Computed values

| Compound | Symmetry | Case | Method | Remark | Result | lab value |
|---|---|---|---|---|---|---|
| NbO2 | P-1 | at 300 K | r2SCAN | metallic, and in good metals electrons carry most of the heat; the lattice part leaves out scattering by electrons, so may be too high | κL,a 7.3 W/mK; lattice thermal conductivity along [010] 8.0 W/mK; lattice thermal conductivity κl in the c direction 8.4 W/mK | NbO2 (I41/a): thermal conductivity 3 W/(m K) (film, 68 nm, in the basal plane, 295 K, time-domain thermoreflectance), thermal conductivity 2.9 W/(m K) (film, 52 nm, along c, 295 K, time-domain thermoreflectance) |
| orthorhombic W₁₀Si₃B₃ | Fmm2 | - | r2SCAN | - | average volume per atom 13 A^3/atom | - |
| orthorhombic Y₃AgC | Pnma | - | r2SCAN | - | occupation n_4d per Y atom 1.9; band center ε_4d − EF of occupied Y states -1.74 eV; occupation n_4d per Ag atom 9.7; band center ε_4d − EF of occupied Ag states -5.15 eV; occupation n_2p per C atom 3.4; band center ε_2p − EF of occupied C states -2.03 eV | - |
| B2 ScCu | Pm-3m | (110) surface, ending in ScCu over ScCu | r2SCAN | - | surface energy σ 1.4 J m-2 | - |
| hexagonal LaRh₄Ga₆ | P6̄m2 | - | r2SCAN | - | interband part of Im ε(ω) at a photon energy of 3 eV 11; interband part of Im ε(ω) at a photon energy of 5 eV 7.9 | - |
| LiLa4AlO8 | Cmmm | - | r2SCAN shifted to the HSE06 gap | - | energy at which direct absorption first reaches 1 per micrometre 5.35 eV; computed onset energy in excess of the band gap Eg 1.64 eV; energy at which direct absorption first reaches 10 per micrometre 5.92 eV; direct-transition absorption coefficient α(589 nm) 0.00 per μm; ideal solar conversion efficiency of a 0.5 micron thick PV cell without phonon-assisted absorption 0.0 % | - |
| orthorhombic Y₃Mg₂Pd₃In | Amm2 | - | r2SCAN | - | color coordinate L* 78; colour parameter a* -1; b* value 6; CIELAB chroma 6 | - |
| orthorhombic Ta₄MoFe₃ | Pmmm | - | r2SCAN | - | computed band gap with SOC 0.00 eV | - |
| Zn2Si2As3P | C2 | electrons | HSE06 + SOC | - | Seebeck coefficient at 900 K and a carrier concentration of 1e+18 cm⁻³ -639 μV/K; Seebeck coefficient at 900 K and a carrier concentration of 1e+19 cm⁻³ -442 μV/K; Seebeck coefficient at 900 K and a carrier concentration of 1e+20 cm⁻³ -252 μV/K; Seebeck coefficient at 900 K and a carrier concentration of 1e+21 cm⁻³ -110 μV/K | - |
| amorphous C₇₃H₂₇ (mass density 2.521 g cm⁻³) | - | - | r2SCAN+rVV10 | a learned potential made the glass; the glass is under strong stress | P 15.5 GPa | - |
| BaGdCl5 | C2/c | - | r2SCAN+rVV10 | - | vib. free energy (50 K) 26 meV atom⁻¹; vib. free energy (100 K) 22 meV atom⁻¹; vib. free energy (200 K) -1 meV atom⁻¹; vib. free energy (298 K) -34 meV atom⁻¹; vib. free energy (600 K) -180 meV atom⁻¹; vib. free energy (1000 K) -433 meV atom⁻¹ | - |
| PtN2S2 | C2/m | holes | r2SCAN + SOC | - | peak relaxation-time-normalized power factor at 300 K 31 ×10¹⁰ W/(m K² s); peak relaxation-time-normalized power factor at 600 K 47 ×10¹⁰ W/(m K² s); peak relaxation-time-normalized power factor at 900 K 62 ×10¹⁰ W/(m K² s) | - |
| tetragonal ZrCu₂Ge₂ | I4/mmm | - | r2SCAN | - | plasma frequency 4.22 eV; rms band velocity at the Fermi level 5.73 ×10⁵ m/s; ρ0 × λ 17.1 ×10⁻¹⁶ Ω m²; lowest plasma frequency ωp 4.03 eV; ωp,max 4.57 eV; ρλ along the most favorable axis 13.8 ×10⁻¹⁶ Ω m² | - |
| rhombohedral lanthanum scandate (LaScO₃) | R3̄c | at the lattice parameters of LaAlO₃ | HSE06 | - | computed Eg 6.3 eV | unstrained LaScO3 (Pnma): band gap 6.0 eV (onset of optical conductivity) |
| monoclinic bismuth dioxide (BiO₂) | C2/c | - | r2SCAN + SOC | - | intrinsic σ/τ at 900 K 0.00073 ×10¹⁸ per Ω m s | - |
| rhombohedral Cs₃Na₃Be₃(BO₃)₄ | R3m | - | PBEsol | - | computed Eg (direct) 2.97 eV | - |
| tetragonal YAl₂Sn | P4/mmm | - | r2SCAN | - | elastic constant C11 105 GPa; elastic constant C12 62.0 GPa; elastic constant C13 51.4 GPa; elastic constant C33 93.2 GPa; elastic constant C44 32.5 GPa; elastic constant C66 29.9 GPa | - |
| rhombohedral Ca₂Ag₁₇ | R3̄m | - | r2SCAN | - | average volume per atom 20 A^3/atom | - |
| Sr2MnHfO6 | C2/m | - | r2SCAN+U | - | computed Eg (direct) 2.33 eV; computed band gap with SOC 2.32 eV | - |
| RbLi2BN2 | I4/mmm | - | r2SCAN | - | dNN(B–N) 1.34 Å; dNN(Li–N) 2.23 Å; dNN(Rb–B) 2.87 Å | - |
| Mg2GeO4 | Fd-3m | - | SevenNet-0 (machine-learned potential) | - | bulk modulus B0 158 GPa | bulk modulus 179 GPa (spinel, single crystal, 298 K, adiabatic) |
| Mg5In | Amm2 | (100) surface, 4.8 Å film | PBEsol | doubtful | D(E) averaged from about 0.2 eV below to about 0.2 eV above EF 0.668 states/eV per atom | - |
| trigonal Sn₂GeS₆ | P3̄m1 | - | r2SCAN+rVV10 | - | computed Eg 1.0 eV | - |
| monoclinic Mg₂VWO₆ | P2₁/c | - | r2SCAN+U | - | bulk modulus B0 188 GPa | - |
| PdCuAs6 | C2/m | - | r2SCAN | - | ΔEf -0.1 eV per atom | - |
| amorphous Hf62Si38 oxynitride with 50% N | - | - | r2SCAN+rVV10 | a learned potential made the glass; this method failed its lab check; its conductivities tend to be low | κAF at 600 K 0.798 W/mK | - |
| cubic In₃AlP₄ | P4̄3m | phosphorus vacancy (VP) | r2SCAN with HSE06 band edges | further charges may be stable | emission linewidth at 300 K for hole capture by the -1 charge state 0.37 eV | - |
| orthorhombic carbon diselenide (CSe₂) | Pbcn | - | HSE06+D3 | - | average volume per atom 34 A^3/atom | - |
| rhombohedral Li₂TaNbO₆ | R3 | - | r2SCAN | - | mass-specific heat capacity at 300 K 0.503 J/(g K) | - |
| tetragonal NbPd₈ | I4/mmm | - | r2SCAN | - | computed Eg 0.0 eV | - |
| orthorhombic BaCo(SeO₃)₂ | Pnma | calculated at 300 K | r2SCAN+U | - | single-grain lattice thermal conductivity κl (a axis, 100 nm grain) 1.1 W/mK; κL along b in a single 100 nm grain 2.0 W/mK; intragrain lattice thermal conductivity along c for a grain size of 100 nm 1.0 W/mK | - |
| inverse spinel Zn2SnO4 | Imma | Co on Sn's site, in the growth that favours it most | r2SCAN with HSE06 band edges | - | defect formation energy of the +1 charge state for EF at the valence band edge 0.41 eV; defect formation energy of the 0 charge state for EF at the valence band edge 1.12 eV; defect formation energy of the -1 charge state for EF at the valence band edge 2.79 eV; defect formation energy of the -2 charge state for EF at the valence band edge 5.90 eV | - |